r2SCAN with HSE06 band edges gives the point defect Ta_Y in double perovskite Ba2YTaO6 in Fm-3m, no. 225 (remark: The perfect crystal gains by a distortion that a defect or a carrier set off in another calculation, so it is probably unstable at 0 K, and these numbers are for the undistorted form) a PL band width W(300 K) for hole capture by the +1 state of 0.72 eV.
r2SCAN predicts that CaCuSeF in P4/nmm, no. 129 has a cv at 298 K of 0.461 kJ/(kg K).
HSE06 predicts that cubic Laves phase NbCo2 (+1% biaxial strain in the (001) plane) has a mean atomic volume of 12.4 A^3/atom. In the lab, unstrained NbCo2 (Fd-3m) shows a volume of 12.95 Å³/atom (diffraction).
r2SCAN+rVV10 predicts that InGa4I5 in Immm has an energy above the convex hull of 116 meV/atom, a cohesive energy of 2.51 eV per atom, a density of 4.80 g/cc and an E_form (SOC) of -0.292 eV per atom.
r2SCAN with HSE06 band edges predicts that Pb on Zr's site in Pb4ZrTi3O12 in I4mm (in the growth that favours it most) has a defect formation energy ΔHD,q (q = -1, EF = EV) of 3.00 eV and a defect formation energy ΔHD,q (q = -2, EF = EV) of 4.68 eV.
PET-OMAD-S (machine-learned potential) gives SnSi5 in P3m1, no. 156 a C44 of 32.31 GPa, a νH of 0.285, a HV (empirical estimate) of 5.735 GPa, a longitudinal sound speed in the polycrystalline material of 6.242 km s⁻¹, a transverse acoustic velocity vT in polycrystalline form of 3.424 km s⁻¹ and a θD^el of 404.8 K.
r2SCAN+rVV10 and r2SCAN predicts that B1 PbS has a Fröhlich α (electrons) of 0.586, a binding energy of the electron polaron of 16 meV, an e⁻ polaron eff. mass of 0.19 mₑ, a hole Fröhlich parameter αh of 0.539, a h⁺ polaron binding energy of 15 meV and a h⁺ polaron eff. mass of 0.16 mₑ.
r2SCAN predicts that Ag5Au3S4 in P1, no. 1 has a formation energy per atom of -0.11 eV per atom.
r2SCAN+rVV10 shifted to the HSE06 gap gives Tl2NpI4Br2 in C2/m, no. 12 a calculated absorption onset energy minus bandgap of 0.17 eV, a direct absorption edge (α = 10 μm⁻¹) of 3.90 eV, a linear absorption coefficient (direct transitions, 589 nm) of 0.00 per μm and a theoretical maximum power conversion efficiency of a 0.5 μm thick solar cell from direct absorption of 12.4 %.
r2SCAN with HSE06 band edges predicts that Mn on Mg's site in MgNH in P6/m (site 6j at 0.07 0.43 0) has a ZPL energy for electron capture by the +1 charge state of 2.03 eV, a relaxation energy for electron capture in charge state +1 of 1.09 eV, an average vibrational quantum for electron capture by a centre of charge +1 of 65 meV, a lower-bound estimate of the Huang–Rhys parameter S for electron trapping in charge state +1 of 16.8 and a PL peak position for radiative electron capture by the +1 charge state of 0.93 eV.
r2SCAN predicts that YP5O14 in C2/c, no. 15 (at 600 K) has a lattice thermal conductivity κL of 1.3 W/mK, a lattice thermal conductivity κ_pure of isotopically pure material of 1.3 W/mK, a lattice thermal conductivity of a polycrystal with 100 nm grains of 1.2 W/mK, a phononic thermal diffusivity of 0.49 mm²/s, a CV of 2.70 MJ/(m³ K) and an anharmonic phonon linewidth as a percentage of phonon frequency (weighted by heat capacity) of 6.3.
r2SCAN+rVV10 gives glassy Ta0.76Ba0.15Ge0.09O2.23 (remark: a learned potential made the glass) a mean Born charge of Ba of 2.91 e, a mean Born charge of Ge of 4.01 e, a mean Born charge of O of -2.35 e and a mean Born charge of Ta of 5.85 e.
r2SCAN+rVV10 with HSE06 band edges predicts that the point defect O_F in SnB2O3F2 in P31m, no. 157 has a number of unpaired electrons in the +1 charge state of 0.00, a number of unpaired electrons in the 0 charge state of 1 and a number of unpaired electrons in the -1 charge state of 0.00.
r2SCAN predicts that Ta3AsS3 in P63/m, no. 176 has a density of 8.50 g/cc, a cohesive energy of 6.08 eV per atom and a density of states at the Fermi level of 0.367 per eV per atom.
r2SCAN+U predicts that CsTi(SO4)2 in P-1, no. 2 has a Cs 5p orbital occupancy per atom of 6.0, an occupied Cs 5p band centre relative to the VBM of -7.56 eV, a Ti 3d orbital occupancy per atom of 2.1, an occupied Ti 3d band centre relative to the VBM of -3.36 eV, a S 3p orbital occupancy per atom of 1.2 and an occupied S 3p band centre relative to the VBM of -8.32 eV.
r2SCAN+rVV10 gives C3H11NO7P2Zn in P-1 (remark: without LO-TO splitting) a highest-frequency Γ mode without LO–TO splitting of 3221 cm^-1.
r2SCAN predicts that Nb3O7F in Cm (remark: signs depend on the cell's orientation) has a SHG tensor component d33 of -12.5 pm/V, a SHG tensor component d31 of -3.62 pm/V, a SHG tensor component d32 of -0.81 pm/V, a SHG tensor component d11 of -0.21 pm/V, a SHG tensor component d13 of -0.12 pm/V and a SHG tensor component d12 of -0.05 pm/V.
r2SCAN+rVV10 with HSE06 band edges gives the point defect O_Cl in SiS2-type BeCl2 a ZPL energy for electron capture by the 0 charge state of 5.25 eV, a relaxation energy for electron capture in charge state 0 of 1.60 eV, an average vibrational quantum for electron capture by a centre of charge 0 of 68 meV, a lower-bound estimate of the Huang–Rhys parameter S for electron trapping in charge state 0 of 23.7, a classical activation energy for non-radiative electron capture by a centre of charge 0 of 2.08 eV and a PL peak position for radiative electron capture by the 0 charge state of 3.65 eV.
a search for other structures (r2SCAN+U, from learned potentials' guesses) gives Li2HfMoO6 in R3, no. 146 an energy difference E(lowest other structure found) − E(crystal) of -42 meV/atom.
r2SCAN predicts that BaPdPt2In4 in R-3m, no. 166 has a width of the photon-energy range with hyperbolic dispersion of 0.00 eV and a ⟨ε2^inter⟩ (800–2500 nm) of 36.
r2SCAN gives Y2AsP in P4/mmm, no. 123 a density of 4.947 g/cc, a mean nearest-neighbour distance of 2.877 Å, a unit-cell edge length a of 4.068 Å, a cell length c of 5.754 Å and an average distance from the P site to its 6 nearest neighbors of 2.877 Å.
PET-MAD, harmonic, on a structure that the potential relaxed and DFT didn't gives Pd3SnO5 in P2/m, no. 10 a lowest Γ-point optical phonon frequency from a machine-learned potential (negative if imaginary) of 13 cm^-1, a highest zone-centre mode wavenumber from an ML force field neglecting LO/TO splitting of 848 cm^-1, a lowest cell-doubling zone-boundary phonon frequency (MLIP, imaginary modes shown as negative) of 6 cm^-1, a wavenumber of the largest imaginary mode from a machine-learned force field (written as negative, 0 if absent) of 0 cm^-1, a MLIP maximum phonon frequency of 865 cm^-1 and a first moment of the normalised phonon DOS from a machine-learned potential of 356 cm^-1.
r2SCAN gives Ti5Nb2Mn9Zn2 in C2, no. 5 (remark: the magnetic order is undecided) a magnetic moment of 0.00 μB/atom.
r2SCAN gives HfZn12 in I4/mmm an absorptive part of the interband relative permittivity at 3 eV of 29 and an absorptive part of the interband relative permittivity at 5 eV of 5.2.